formula, symmetry, case, method, result, observed
Nb-doped WSe2 (10^20.7 cm⁻³) grown at 1100 °C with an anion share of 0.45, -, -, HSE06 with charged-cell correction, acceptor level measured from the valence-band edge 0.139 eV, -
rock-salt scandium mononitride, -, +0.75% (001) biaxial strain, r2SCAN, lowest ω_opt(Γ) (< 0 if imaginary) 276.1 cm^-1, -
tetragonal SnHg2AuPd4, P4/mmm, -, r2SCAN, magnetic moment per atom 0.00 μ_B/atom, -
MnPdF4, Cmmm, -, r2SCAN+U, ρ_calc 4.84 g cm⁻³, -
hexagonal Mg4OF6, P6_3mc, -, DD-r2SCANH, computed electronic band gap 9.57 eV, -
CaRhGeH, P4/nmm, -, PBE, average volume per atom 16.3 Å³/atom, -
trigonal ThNa2Sb2, P-3m1, "temperature: 600, carriers: holes, doping: 19", AMSET in r2SCAN with spin-orbit coupling, "S (AMSET, p = 10¹⁹ cm⁻³, T = 600 K) 417 μV/K", -
zinc-blende boron monoarsenide, -, -, HSE06@PBE, computed minimum direct band gap 4.098 eV, "smallest direct gap 4.12 eV (zinc blende, 300 K, spectroscopic ellipsometry)"